## AlN3Ti4 (P63/mmc)
r2SCAN results
bulk modulus B: 213 GPa
experimental value: bulk modulus = 216 GPa (powder, synchrotron X-ray diffraction in a diamond anvil cell to 55 GPa)

## Ba4Ca3 (I4/mmm)
r2SCAN results
bulk modulus B: 12 GPa

## LaWO4F (C2/m)
r2SCAN results
bulk modulus B: 64 GPa

## Au3GaSr2 (Pmm2)
r2SCAN results
bulk modulus B: 56 GPa

## Al2As4MgSi (I-4)
r2SCAN results
bulk modulus B: 71 GPa

## CoFe12Pt3 (P4/mmm)
PET-OMat-S (machine-learned potential) results
bulk modulus B: 166 GPa

## Cd2Si2P3As (C2)
HSE06 results
bulk modulus B: 79 GPa

## HfLiRhSn (F-43m)
PET-OMAD-S (machine-learned potential) results
bulk modulus B: 131 GPa

## K2AgAu2 (Cmce)
r²SCAN+rVV10 results
bulk modulus B: 38 GPa

## ordered Sr0.5Ca0.5S (I41/amd)
MACE-MPA-0 (machine-learned potential) results
bulk modulus B: 54 GPa

## Mg2RhIn (P63/mmc)
r2SCAN results
bulk modulus B: 84 GPa

## antifluorite ORb2
LDA results
bulk modulus B: 34 GPa